Computed values

| Crystal | Space group | Functional | Spin moment of Fe [μB] | measured |
|---|---|---|---|---|
| β-sodium ferrite | - | LDA | 2.96 | ordered moment = 4.2 μB (β, for Fe, 290 K) |
| ordered scheelite-type bismuth iron molybdate | - | HSEsol | 3.85 | - |
| alpha-ferric oxide | - | revPBE+D3 | 3.35 | ordered moment = 4.9 μB (α, for Fe, 4.2 K) |
| orthorhombic LuFeO3 | Pnma | r2SCANh | 3.93 | LuFeO3 (P63cm): ordered moment = 2.84 μB (for Fe, at 6 K, by neutron diffraction, on a bulk sol-gel sample) |
| triphylite (lithium iron phosphate) | - | GGA-PBEsol | 3.26 | ordered moment = 3.93 μB (olivine, single crystal, for Fe, 10 K, single-crystal neutron diffraction) |